Simulation summary

Q: What does r2SCAN+rVV10 give for Ag3SbO3 [P-62m]?
A: The volume is 15.1 Å³/atom.

Task: estimate the MACE-MPA-0 (machine-learned potential) result for alpha-Ti [P6_3/mmc, #194] (-2.4% uniaxial strain parallel to [1-100]).
Answer: volume 17.2 Å³/atom
In the lab, unstrained Ti (P63/mmc) shows a volume of 17.66 Å³/atom (diffraction).

Task: estimate the r2SCAN result for Ca3ScPt4 [P4/mmm].
Answer: volume 20.0 Å³/atom

Q: What does PBEsol give for Fe2Co5 [R-3m, #166]?
A: The volume is 10.5 Å³/atom.